## TaRuRhZn (F4̄3m), (110) face, TaRuRhZn-terminated, with TaRuRhZn beneath
r²SCAN results
outward relaxation of surface Ta atoms relative to the slab center: -0.11 Å
outward relaxation of surface Ru atoms relative to the slab center: -0.08 Å
outward relaxation of surface Rh atoms relative to the slab center: -0.08 Å
outward relaxation of surface Zn atoms relative to the slab center: 0.24 Å

## Ag₃Co(CN)₆ (silver cobalticyanide) (P3̄1m)
GW (G0W0@r2SCAN) results
calculated smallest direct gap: 5.54 eV
quasiparticle residue at the top of the valence band: 0.77
Z_CBM: 0.76
calculated band gap including spin-orbit coupling: 5.41 eV
calculated spin-orbit-corrected direct band-gap energy: 5.49 eV

## V₆GeSi (Pm3̄)
r²SCAN results
remark: the magnetic order is undecided
max. atomic moment: 0.16 μB
μ0M: 0.15 T
magnitude of the spin polarisation of the Fermi-level density of states: 43 %
ferromagnetic stabilization energy relative to the lowest competing magnetic order: 4 meV per magnetic atom

## Mg₅Pd₁₀Si₁₆ (F4̄3m)
r²SCAN results
compression modulus: 125 GPa

## Al₂SnCl₈ (tin(II) tetrachloroaluminate) (C2/c)
HSE results
calculated bandgap energy: 5.0 eV

## KRh₂As₂ (I4/mmm), (100) face, 7.9-Å-thick slab
HSE results
D(E) averaged from about 0.2 eV below to about 0.2 eV above EF: 0.521 states/eV per atom

## P4Se3 (R-3m)
vdW-DF results
D(E) averaged from about 0.2 eV below to about 0.2 eV above EF: 0.032 states/eV per atom

## BiSb3Se6 (P21/m)
r2SCAN+rVV10 results
b-axis electron effective mass: 0.14 mₑ
electron effective mass me* at 2° to [101]: 0.23 mₑ
electron effective mass along [101̄]: 0.52 mₑ

## La8Ge5Te (I-4)
r²SCAN results
4p orbital population per Ge atom (occupied states): 3.0
barycentre of the filled part of the Ge 4p band referenced to the Fermi energy: -1.63 eV
5s orbital population per Te atom (occupied states): 1.6
barycentre of the filled part of the Te 5s band referenced to the Fermi energy: -12.15 eV
5p orbital population per Te atom (occupied states): 4.3
barycentre of the filled part of the Te 5p band referenced to the Fermi energy: -4.05 eV

## zinc-blende GaSb (F-43m), Ga on Sb's site next to Si on Sb's site
HSE results
remark: Ga_Sb(0) may not be converged
pairing energy for (Ga_Sb-Si_Sb)⁻ formed from Ga_Sb⁰ + Si_Sb⁻ (isolated defects minus complex): 0.03 eV

## zinc-blende ZnSe, P hopping between interstitial positions, 1+ charge state
RPA+ on HSE06's orbitals results
remark: this method missed its lab check
E_mig for diffusion in three dimensions: 0.86 eV

## LuZnBe(PO4)F4 (Pmma)
r2SCAN+U, scaled to measurement results
Eem(Mn²⁺) from r²SCAN+U: 2.42 eV

## orthorhombic perovskite neodymium gallium oxide, for T = 600 K
r²SCAN results
a-axis lattice thermal conductivity: 2.9 W m⁻¹ K⁻¹
κ_lat (b axis): 3.5 W m⁻¹ K⁻¹
lattice thermal conductivity along the c axis: 3.6 W m⁻¹ K⁻¹

## Nb8Ir (I4/mmm)
r²SCAN results
ε2 at 3 eV excluding the intraband (Drude) term: 17
ε2 at 5 eV excluding the intraband (Drude) term: 18

## CuMg₂Co₃O₈ (R3m)
r2SCAN+U results
average on-site force constant of Cu: 170 N/m
average on-site force constant of Mg: 213 N/m
average on-site force constant of Co: 487 N/m
average on-site force constant of O: 250 N/m

## TiPd₈Ge₂ (C2/m)
r²SCAN results
mean atoms-in-molecules (AIM) charge on Ti: 1.58 e
mean atoms-in-molecules (AIM) charge on Pd: -0.32 e
mean atoms-in-molecules (AIM) charge on Ge: 0.49 e

## Ruddlesden-Popper dibarium stannate
HSE06 with spin-orbit coupling where it matters, at 300 K results
n-type DOS effective mass md* at the HSE06 level: 0.38 mₑ

## Eu on AlGaN2(000-1)
r²SCAN results
interface energy E_int: -0.14 J m⁻²

## TlGeSbSe3 (P21/m)
r2SCAN+rVV10 results
closest Ge–Se contact distance: 2.53 Å
closest Sb–Se contact distance: 2.80 Å
closest Tl–Se contact distance: 3.17 Å

## MgZn3O4 (Cm)
r2SCAN+rVV10 results
crystallographic density Dx: 5.03 g/cc
ΔE vs. competing phases: 31 meV/atom
cohesive energy (E_coh): 4.24 eV/atom

## hexagonal antiperovskite Ba₃BiN
r2SCAN+rVV10 results
closest Ba–N contact distance: 2.68 Å
closest Ba–Bi contact distance: 3.81 Å

## Mg6Rh2Pd (P-3m1)
r²SCAN results
reflectivity at 450 nm: 50 %
reflectivity at 550 nm: 49 %
reflectivity at 633 nm: 60 %
reflectivity at 650 nm: 62 %

## Hg₅SSeTe₃ (R3m), -1% strain applied along the [0001] axis
GGA-PBEsol results
lowest optical phonon frequency at Γ (imaginary shown as negative): 13.80 cm⁻¹

## Sc₂Zn₃Al (P6₃/mmc), neutral Al-on-Sc antisite defect (Al_Sc), 36-atom host supercell
r2SCAN+D3(BJ) results
D(E) averaged from about 0.4 eV below to about 0.4 eV above EF: 0.643 states/eV per atom

## TiGe₃C₄ (P3m1)
GGA-PBEsol results
E_f: 0.3 eV/atom

## Ga4SnS7 (Pc)
vdW-DF-cx results
calculated bandgap energy: 2.3 eV
measured: band gap = 3.1 eV

## TaCoGa (P6̄2m)
r²SCAN results
worst-axis ρ0λ: 257 ×10⁻¹⁶ Ω m²
spin polarization of the current: 90 %

## ZrIr (Pmma), (112) face
r²SCAN results
surface energy: 1.8 J m⁻²

## B₃AsO₆ (Pa3̄)
r²SCAN results
remark: with most of the surface rearranged
percentage of total facet area from the dominant form in the equilibrium morphology: 100 %
Wulff shape flatness: 1
degree of elongation of the equilibrium particle shape: 1
ECS sphericity: 0.90

## Ta₂NiS₄ (P3̄m1)
r2SCAN+rVV10 results
layer exfoliation energy: 25.1 meV/Å^2
E_exf (no vdW term): 4 meV/Å^2

## La₂Mg₄RhCu (Amm2)
r²SCAN results
reflectivity at 450 nm: 58 %
reflectivity at 550 nm: 60 %
reflectivity at 633 nm: 60 %
reflectivity at 650 nm: 60 %

## Fe₂Pd₅Au₅ (C2/m)
r²SCAN results
3d orbital population per Fe atom (occupied states): 6.4
barycentre of the filled part of the Fe 3d band referenced to the Fermi energy: -4.02 eV
4d orbital population per Pd atom (occupied states): 9.4
barycentre of the filled part of the Pd 4d band referenced to the Fermi energy: -2.58 eV
5d orbital population per Au atom (occupied states): 9.7
barycentre of the filled part of the Au 5d band referenced to the Fermi energy: -4.59 eV